WC run on TiSi (Cmmm), (010) surface, 10.5 Å film (remark: doubtful: it includes the strain energy of another functional's geometry) finished: surface energy = 1.41 J/m2
PBEsol, quasi-harmonic to first order run on cubic BaPt₄Sb₁₂ (No. 204) finished: mean linear thermal expansion at 300 K by PBEsol = 8.2 10⁻⁶/K, mean linear thermal expansion from 300 to 1000 K by PBEsol = 8.4 10⁻⁶/K, mean Grüneisen parameter at 300 K by PBEsol = 1.28, thermal pressure coefficient at 300 K by PBEsol = 2.06 MPa/K
r²SCAN run on monoclinic BiMnSe₂I (No. 12) finished: largest atomic moment = 4.44 μB, magnetisation = 0.00 T, lead of parallel spins over the best other order = -21 meV per magnetic atom
PBEsol run on A15 V3Sn (Pm-3n) finished: volume = 14.7 Å³/atom; vs observed: volume 15.44 Å³/atom (diffraction)
an independent-particle absorption spectrum (r²SCAN+rVV10, shifted to HSE06's gap) run on ZrSe2S (P21/m), gap: HSE06, wavelength: 589, thickness: 500 finished: calculated height of the onset of absorption above the band gap = 0.38 eV, spread of the onset of absorption between polarisations = 0.39 eV, absorption coefficient at 589 nm = 5.02 per μm, limiting solar efficiency of a film 500 nm thick = 21.2 %
r²SCAN run on rhombohedral RbAgCd₄As₂ (No. 166) finished: net moment = 0.00 μB/atom
PBE run on rhombohedral LiCrVF₆ (No. 146) finished: density = 3.45 g/cm³, cohesive energy = 4.69 eV/atom
LDA run on cubic ordered Ge₀.₅Si₀.₅O₂ (No. 216), with the lattice vectors of SnSiO₄ (remark: doubtful) finished: hole mass (harmonic mean over directions) = 1.732 m_e
PBEsol run on AgCuTi2 (P3m1) finished: density of states within about 0.2 eV of the Fermi level = 0.869 states/eV per atom, mean Fermi velocity = 2.038 10⁵ m/s, Drude plasma energy (mean over directions) = 2.431 eV, Drude plasma energy (in the basal plane) = 2.480 eV, Drude plasma energy (along c) = 2.329 eV, resistivity times mean free path, ρλ (mean over directions) = 19.23 10⁻¹⁶ Ω m²
WC run on monoclinic Ti₂GeO₆ (No. 5) finished: calculated band gap = 3.78 eV
r²SCAN with spin-orbit coupling run on Cu2MgSnSe4 (I-42m) finished: inversion energy by r2SCAN (negative if inverted) = 0.24 eV
a test of r²SCAN+U's magnetic order (no splitting calculated) run on orthorhombic ScWO₄ (No. 26) finished: mean altermagnetic splitting in HSE06 = 0.000 eV
PBE+D3(BJ) run on TaSeTe (R3m), sheet, 4 layers finished: cleavage energy = 0.65 J/m2
r²SCAN run on orthorhombic LuNiSn₄ (No. 65) finished: net moment = 0.00 μB/atom
PBEsol run on rock-salt CaO (Fm-3m) finished: volume = 13.6 Å³/atom; vs observed: volume 13.95 Å³/atom (298 K, diffraction)
r²SCAN+U run on tetragonal CuMnCrO₄ (No. 91) finished: volume = 10.3 Å³/atom
r²SCAN+rVV10 run on orthorhombic TlPb₂BiTe₄ (No. 65) finished: energy of formation = -0.41 eV/atom
PBEsol run on rhombohedral ordered Sc₀.₅Al₀.₅N (No. 160) finished: shear modulus (Hill average) = 56.47 GPa, Young's modulus (Hill average) = 152.2 GPa, elastic constant C11 = 277.0 GPa, elastic constant C12 = 110.4 GPa, elastic constant C13 = 98.36 GPa
r²SCAN+U run on CrAsO4 (Cmmm) finished: magnetisation = 0.00 T, lead of parallel spins over the best other order = -44 meV per magnetic atom
PBE run on trigonal ordered Mg₀.₅Cd₀.₅S (No. 156), +1% [11̄00] uniaxial strain, lateral dimensions fixed finished: static permittivity = 8.2
PBEsol run on Lu2YS4 (C2/m) finished: net moment = 0.00 μB/atom
r²SCAN run on cubic WReSb (No. 216) finished: energy of formation = 0.32 eV/atom
PBE+D3 run on B1 CaS, under 2 GPa finished: calculated smallest direct gap = 3.091 eV; vs observed: CaS (NaCl type, Fm-3m) at ambient pressure: smallest direct gap 5.34 eV (single crystal, 2 K, direct gap at X point)
r²SCAN run on orthorhombic LiAuGa (No. 69) finished: density = 8.76 g/cm³, cohesive energy = 3.00 eV/atom, states at Fermi level = 0.26 per eV per atom